Computed values

r²SCAN predicts that Au<sub>2</sub>TiZr<sub>5</sub> (space group P-4m2) has an E<sub>hull</sub> of 19 meV atom⁻¹, an E<sub>coh</sub> per atom of 5.36 eV atom⁻¹, a total density of states (TDOS) at E<sub>F</sub> of 0.86 per eV per atom, a bare electronic specific heat coefficient γ of 16.16 mJ/(mol K²), a ρ<sub>calc</sub> of 9.21 g/cc and a formation energy with SOC of -0.389 eV atom⁻¹.
r²SCAN predicts that Fr<sub>2</sub>CmO<sub>3</sub> (space group Cmc2<sub>1</sub>) has an E<sub>hull</sub> of 0.0 meV atom⁻¹, a total density of states (TDOS) at E<sub>F</sub> of 0.58 per eV per atom, a bare electronic specific heat coefficient γ of 1.65 ×10⁻⁴ k_B/K per atom, a ρ<sub>calc</sub> of 8.23 g/cc, a total magnetic moment of 6 μB per formula unit and a formation energy with SOC of -2.138 eV atom⁻¹.
r²SCAN predicts that Hf<sub>2</sub>Mn<sub>3</sub>Si (space group P6<sub>3</sub>/mmc) has an E<sub>hull</sub> of 49 meV atom⁻¹, an E<sub>coh</sub> per atom of 4.92 eV atom⁻¹, a total density of states (TDOS) at E<sub>F</sub> of 0.65 per eV per atom, a bare electronic specific heat coefficient γ of 9.24 mJ/(mol K²), a ρ<sub>calc</sub> of 10.11 g/cc and a formation energy with SOC of -0.413 eV atom⁻¹.
r²SCAN predicts that AgAuY<sub>2</sub> (space group Fm-3m) has an E<sub>hull</sub> of 13 meV atom⁻¹, an E<sub>coh</sub> per atom of 4.26 eV atom⁻¹, a total density of states (TDOS) at E<sub>F</sub> of 0.55 per eV per atom, a bare electronic specific heat coefficient γ of 5.20 mJ/(mol K²), a ρ<sub>calc</sub> of 8.59 g/cc and a formation energy with SOC of -0.647 eV atom⁻¹.
r2SCAN+rVV10 gives non-crystalline Se<sub>0.63</sub>Ge<sub>0.37</sub> (remark: a learned potential made the glass) a vibrational entropy at 300 K of 4.76 k_B per atom and a zero-point energy of 28.1 meV atom⁻¹.
PBEsol + spin-orbit coupling gives SrBi3 (space group Pm-3m) a superconducting gap parameter Δ of 0.65 meV, a relative spread of SC gap values of 26 %, a London penetration length of 54 nm, a coherence length ξ of 120 nm, an electronic specific heat coefficient γ including electron-phonon enhancement of 10 mJ/(K² mol of formula units) and a D(E<sub>F</sub>) including both spins of 0.52 per eV per atom. When it is measured, the Sommerfeld coefficient is 10.24 mJ/(mol K²) (from the heat capacity, on a single crystal).
PBEsol+DMFT predicts that VNiCoGa (space group F-43m) has an electronic specific heat coefficient C<sub>el</sub>/T of 28.036 mJ/(mol K²).
PBEsol+DMFT gives L11 AgPd an electronic specific heat coefficient C<sub>el</sub>/T of 1.232 mJ/(mol K²).
r²SCAN gives Ag<sub>2</sub>Ca<sub>3</sub>Pd (space group Cmmm) an E<sub>hull</sub> of 28 meV atom⁻¹, an E<sub>coh</sub> per atom of 3.09 eV atom⁻¹, a total density of states (TDOS) at E<sub>F</sub> of 0.56 per eV per atom, a bare electronic specific heat coefficient γ of 7.92 mJ/(mol K²) and a ρ<sub>calc</sub> of 5.14 g/cc.
PBEsol+DMFT gives V3Se2Te4 (space group P3m1) an electronic specific heat coefficient C<sub>el</sub>/T of 56.160 mJ/(mol K²).
PBEsol+DMFT predicts that Ag<sub>2</sub>CuNiO<sub>4</sub> (space group P2/m) ((001) biaxial strain, ε = +0.5%) has an electronic specific heat coefficient C<sub>el</sub>/T of 16.088 mJ/(mol K²).
PET-OMat, harmonic, at constant volume, on a structure that the potential relaxed and DFT didn't predicts that Co3Ag3Sb4 (space group Pm) has a harmonic vibrational heat capacity at T = 298 K using a machine-learning force field (MLFF) of 240 J/(mol K).
r²SCAN gives MoIr2Ge3 (space group Pmc21) an E<sub>hull</sub> of 99 meV atom⁻¹, an E<sub>coh</sub> per atom of 5.46 eV atom⁻¹, a total density of states (TDOS) at E<sub>F</sub> of 0.76 per eV per atom, a bare electronic specific heat coefficient γ of 10.68 mJ/(mol K²), a ρ<sub>calc</sub> of 12.32 g/cc and a formation energy with SOC of -0.196 eV atom⁻¹.
r²SCAN gives B<sub>6</sub>Ba<sub>2</sub>O<sub>12</sub>Pb (space group R-3c) a heat capacity at constant volume (50 K) of 90 J/(mol K), a heat capacity at constant volume (100 K) of 170 J/(mol K), a heat capacity at constant volume (200 K) of 256 J/(mol K), a heat capacity at constant volume (298 K) of 319 J/(mol K), a heat capacity at constant volume (600 K) of 430 J/(mol K) and a heat capacity at constant volume (1000 K) of 483 J/(mol K).
r2SCAN+rVV10 predicts that Cs2MgU2Se6 (space group C2/m) has an E<sub>hull</sub> of 18 meV atom⁻¹, an E<sub>coh</sub> per atom of 4.42 eV atom⁻¹, a total density of states (TDOS) at E<sub>F</sub> of 0.23 per eV per atom, a bare electronic specific heat coefficient γ of 5.9 mJ/(mol K²), a ρ<sub>calc</sub> of 5.53 g/cc and a formation energy with SOC of -1.556 eV atom⁻¹.
r2SCAN+rVV10 predicts that S<sub>2</sub>Ta (space group P6<sub>3</sub>/mmc) has an E<sub>hull</sub> of 26 meV atom⁻¹, an E<sub>coh</sub> per atom of 6.01 eV atom⁻¹, a total density of states (TDOS) at E<sub>F</sub> of 0.56 per eV per atom, a bare electronic specific heat coefficient γ of 3.96 mJ/(mol K²), a ρ<sub>calc</sub> of 6.36 g/cc and a formation energy with SOC of -1.178 eV atom⁻¹. Measurements on S2Ta (P63/mmc) find a Sommerfeld coefficient of 8.79 mJ/(mol K²) (below a charge-density-wave transition at 76 K, on a single crystal), a density of 6.86 g/cm³ (hexagonal) and a formation enthalpy of -354 kJ/mol (powder, Kubaschewski's thermochemical tables). Measurements on S2Ta (phase not stated) find a cohesive energy of 5.87 eV per atom.